First-principles data

We ran HSE on tetragonal Ti4Sr3BaO12 (P4/mmm, #123) and found that its calculated band gap Eg is 3.3 eV. In the lab, Ba0.25Sr0.75TiO3 (alloy, Pm-3m) shows a band gap of 3.4 eV (film, UV-vis spectrophotometry).

We ran HSE on orthorhombic ZnTlCsF6 (Imma, #74) and found that its calculated band gap Eg is 3.7 eV.

We ran HSE on InMo2O7F (P2/c) and found that its calculated band gap Eg is 3.9 eV.

When rhombohedral Y2GeSe (R-3m, #166) is calculated with r2SCAN+rVV10, the calculated band gap Eg is 0.0 eV.

When triclinic CuLiSiS3 (P1, #1) (1:1 superlattice) is calculated with r2SCAN50, the calculated band gap Eg is 5.7 eV.

When monoclinic Ni3Ca2Ge2 (C2/m, #12) is calculated with r²SCAN, the calculated band gap Eg is 0.0 eV.

When orthorhombic In2La2BaS7 (Pbam, #55) is calculated with BEEF-vdW, the calculated band gap Eg is 1.4 eV.

When trigonal Mo2FeCsO8 (P-3m1, #164) is calculated with HSE, the calculated band gap Eg is 3.9 eV.

When tetragonal GaNiIr2 (P4/mmm, #123) is calculated with HSE, the calculated band gap Eg is 0.0 eV.

When YGaCO (R-3m) is calculated with HSE, the calculated band gap Eg is 1.6 eV.

When cubic BiBaF7 (Pa-3, #205) is calculated with HSE, the calculated band gap Eg is 4.3 eV.

When LiTiPdGa (F-43m) is calculated with HSE, the calculated band gap Eg is 1.1 eV.